Computed values

At the RPBE level, gaspéite (NiCO3) shows a mean atomic volume of 9.7 A^3/atom. Experimentally, NiCO3 (R-3c) has a volume of 9.05 Å³/atom (diffraction). According to DFT-HSE06, MgCd3Se4 in P-43m, No. 215 has a mean atomic volume of 28.3 A^3/atom. According to DFT-r2SCAN, Ga2C in P-1, No. 2 has a mean atomic volume of 14.5 A^3/atom. At the DFT-HSE06 level, CsOsF6 in R-3m (+0.5% uniaxial strain along [1-100]) shows a mean atomic volume of 19.6 A^3/atom. According to DFT-r2SCAN, FeIr5 in P4/mmm has a mean atomic volume of 13.9 A^3/atom. According to r2SCAN+rVV10, Rb2LiGdI6 in Fm-3m has a mean atomic volume of 41.5 A^3/atom. At the DFT-r2SCAN level, ScTiNi2Be18Si4 in I4/mcm shows a mean atomic volume of 9.7 A^3/atom. At the r2SCAN+rVV10 level, Li4BaAs2 in R-3m, No. 166 shows a mean atomic volume of 20.4 A^3/atom. At the DFT-r2SCAN level, Sr2Pb in Pnma, No. 62 shows a mean atomic volume of 39.1 A^3/atom. Experimentally, it has a volume of 38.47 Å³/atom (diffraction). At the DFT-r2SCAN level, V4Nb3 in R-3m shows a mean atomic volume of 15.4 A^3/atom. According to DFT-PBEsol, K2GaH5 in P4/mmm, No. 123 (remark: doubtful: two programs disagree under PBEsol) has a mean atomic volume of 14.9 A^3/atom. At the DFT-r2SCAN level, Ca2Ni4AgAs3 in P-4m2, No. 115 shows a mean atomic volume of 16.4 A^3/atom. At the r2SCAN+rVV10 level, a random alloy of ZnSnSb1.25P0.75 in I-42d shows a mean atomic volume of 27.5 A^3/atom. According to WC, NaICl2 in C2/c (+1% biaxial strain in the (001) plane) has a mean atomic volume of 30.6 A^3/atom. According to DFT-r2SCAN, La8FeAg2 in C2/m, No. 12 has a mean atomic volume of 32.9 A^3/atom. At the AM05 level, CdInGaSe2Te2 in C2, No. 5 shows a mean atomic volume of 31.0 A^3/atom. According to DFT-r2SCAN, Ca2AuSi2 in C2/m has a mean atomic volume of 22.3 A^3/atom. According to r2SCAN+U, BaMgNiF7 in P2_1/c, No. 14 has a mean atomic volume of 12.6 A^3/atom. At the mBEEF level, Mg2CdHgS2Se2 in Pmm2, No. 25 shows a mean atomic volume of 25.9 A^3/atom. According to r2SCAN+U+rVV10, CsAgCuCl4 in P2_1/m, No. 11 has a mean atomic volume of 26.4 A^3/atom. At the rev-vdW-DF2 level, SiSe2 in P2_1/c, No. 14 shows a mean atomic volume of 26.4 A^3/atom. In the lab, SiSe2 (Ibam) shows a volume of 28.25 Å³/atom (diffraction). At the r2SCAN+rVV10 level, RbPb2YCl8 in P2/m shows a mean atomic volume of 31.8 A^3/atom. According to DFT-r2SCAN, GdCoC2 in Amm2, No. 38 has a mean atomic volume of 12.2 A^3/atom. According to r2SCAN+U, Sm2Mo2O7 in I4_1/a, No. 88 has a mean atomic volume of 12.9 A^3/atom. At the DFT-PBEsol level, Cs2RuCl5Br in I4mm, No. 107 shows a mean atomic volume of 29.4 A^3/atom. At the DFT-r2SCAN level, Sc2ZrAl in I4/mmm, No. 139 shows a mean atomic volume of 21.4 A^3/atom. At the DFT-HSE06 level, W3Mo3Ni2 in P4mm, No. 99 shows a mean atomic volume of 14.3 A^3/atom. At the SCAN+rVV10 level, LaYO2F2 in P4mm, No. 99 shows a mean atomic volume of 14.5 A^3/atom. According to SevenNet-l3i5 (machine-learned potential), TaNbNi in Fmmm, No. 69 has a mean atomic volume of 15.8 A^3/atom. According to DFT-r2SCAN, IrRu5 in Cmmm, No. 65 has a mean atomic volume of 13.7 A^3/atom. According to DFT (LDA), MgAl7 in Fm-3m, No. 225 has a mean atomic volume of 16.4 A^3/atom. According to SCAN+rVV10, CsScSSe in R3m, No. 160 has a mean atomic volume of 27.2 A^3/atom.